[PET-OMAD-S (machine-learned potential)] rock-salt ZrN in Fm-3m, #225, at 5 GPa: average linear thermal expansion coefficient at 300 K = 5.870 ppm/K, Grüneisen parameter at 300 K = 1.683, isobaric heat capacity Cp at T = 300 K = 39.12 J/(mol K), entropy at 298.15 K = 37.44 J/(mol K); vs lab value: ZrN (Fm-3m) at ambient pressure: heat capacity = 40.27 J/(mol K) (298 K), standard entropy = 9.29 cal/(mol K) (298 K, S298 - S0, without zero-point entropy); ZrN (cubic, Fm-3m) at ambient pressure: linear thermal expansion coefficient = 7.2 10⁻⁶/K (293 to 1273 K)
[DFT (PBEsol)] zinc-blende AlP in F-43m: average linear thermal expansion coefficient at 300 K = 2.950 ppm/K, Grüneisen parameter at 300 K = 0.459, isobaric heat capacity Cp at T = 300 K = 41.30 J/(mol K), entropy at 298.15 K = 42.36 J/(mol K); vs lab value: linear thermal expansion coefficient = 4.5 10⁻⁶/K (300 K), heat capacity = 42.2 J/(mol K) (300 K), standard entropy = 47.3 J/(mol K) (zincblende, 298.15 K)
[DFT (PBE)] W: average linear thermal expansion coefficient at 300 K = 4.595 ppm/K, Grüneisen parameter at 300 K = 1.718, isobaric heat capacity Cp at T = 300 K = 24.32 J/(mol K), entropy at 298.15 K = 33.91 J/(mol K); vs lab value: linear thermal expansion coefficient = 4.4 10⁻⁶/K (bcc), Grüneisen parameter = 1.62 (derived from expansion, compressibility and heat capacity), heat capacity = 24.6 J/(mol K) (bcc, 293 K), standard entropy = 7.8 cal/(mol K) (Na type (bcc), 298 K)
[DFT-LDA] BeH2 in P4_2/mnm, #136 (remark: doubtful): average linear thermal expansion coefficient at 300 K = 11.48 ppm/K, α⊥c(300 K) = 17.96 ppm/K, c-axis coefficient of thermal expansion (CTE) at 300 K = -1.460 ppm/K, Grüneisen parameter at 300 K = 1.068, isobaric heat capacity Cp at T = 300 K = 28.101 J/(mol K), entropy at 298.15 K = 18.525 J/(mol K); vs lab value: BeH2 (phase not stated): standard entropy = 17.6 J/(mol K) (298 K)
[PET-OMAD-S (machine-learned potential)] rock-salt PbSe, at 2 GPa: average linear thermal expansion coefficient at 300 K = 18.31 ppm/K, Grüneisen parameter at 300 K = 2.084, isobaric heat capacity Cp at T = 300 K = 50.78 J/(mol K), entropy at 298.15 K = 100.98 J/(mol K); vs lab value: PbSe (Fm-3m) at ambient pressure: Grüneisen parameter = 2 (powder, 298 K, thermodynamic), heat capacity = 50.2 J/(mol K) (298.15 K, evaluated compilation), standard entropy = 106.7 J/(mol K) (298.15 K, second-law value extrapolated from high temperature, electrochemical cell EMF); PbSe (cubic, Fm-3m) at ambient pressure: linear thermal expansion coefficient = 19.4 10⁻⁶/K (300 K)
[PET-OMAD-S (machine-learned potential)] GaSb: average linear thermal expansion coefficient at 300 K = 6.751 ppm/K, Grüneisen parameter at 300 K = 0.698, isobaric heat capacity Cp at T = 300 K = 47.88 J/(mol K), entropy at 298.15 K = 78.62 J/(mol K); vs lab value: linear thermal expansion coefficient = 6.9 10⁻⁶/K (zincblende, 300 K), Grüneisen parameter = 0.75 (high-temperature value, thermal expansion), heat capacity = 49.35 J/(mol K) (298 K), standard entropy = 76.1 J/(mol K) (298 K)
[DFT (PBEsol)] antifluorite Li2O: average linear thermal expansion coefficient at 300 K = 19.61 ppm/K, Grüneisen parameter at 300 K = 1.357, isobaric heat capacity Cp at T = 300 K = 53.67 J/(mol K), entropy at 298.15 K = 36.42 J/(mol K); vs lab value: linear thermal expansion coefficient = 33.6 10⁻⁶/K (298 to 1273 K), heat capacity = 53.7 J/(mol K) (298 K), standard entropy = 37.6 J/(mol K) (298 K)
[DFT (PBE)] MgZnO2 in P4/mmm: average linear thermal expansion coefficient at 300 K = 13.43 ppm/K, Grüneisen parameter at 300 K = 1.868, isobaric heat capacity Cp at T = 300 K = 83.92 J/(mol K), entropy at 298.15 K = 78.84 J/(mol K)
[DFT (PBEsol)] ordered AgBr0.25Cl0.75 in Pm-3m, #221: average linear thermal expansion coefficient at 300 K = 28.60 ppm/K, Grüneisen parameter at 300 K = 2.464, isobaric heat capacity Cp at T = 300 K = 51.96 J/(mol K), entropy at 298.15 K = 97.98 J/(mol K)
[PET-OMAD-S (machine-learned potential)] B2 RuTi in Pm-3m: average linear thermal expansion coefficient at 300 K = 7.759 ppm/K, Grüneisen parameter at 300 K = 1.787, isobaric heat capacity Cp at T = 300 K = 46.16 J/(mol K), entropy at 298.15 K = 53.68 J/(mol K)
[PET-OMAD-S (machine-learned potential)] ordered Sn0.375Si0.625 in P-43m, #215: average linear thermal expansion coefficient at 300 K = 3.852 ppm/K, Grüneisen parameter at 300 K = 0.507, isobaric heat capacity Cp at T = 300 K = 22.03 J/(mol K), entropy at 298.15 K = 29.55 J/(mol K)
[PET-OMAD-S (machine-learned potential)] zinc-blende CdS in F-43m, #216: average linear thermal expansion coefficient at 300 K = 3.529 ppm/K, Grüneisen parameter at 300 K = 0.410, isobaric heat capacity Cp at T = 300 K = 46.42 J/(mol K), entropy at 298.15 K = 72.90 J/(mol K); vs lab value: CdS (P63mc): Grüneisen parameter = 0.61 (298 K), heat capacity = 47.6 J/(mol K) (300 K), standard entropy = 17 cal/(mol K) (298.16 K); CdS (wurtzite, P63mc): linear thermal expansion coefficient = 4 10⁻⁶/K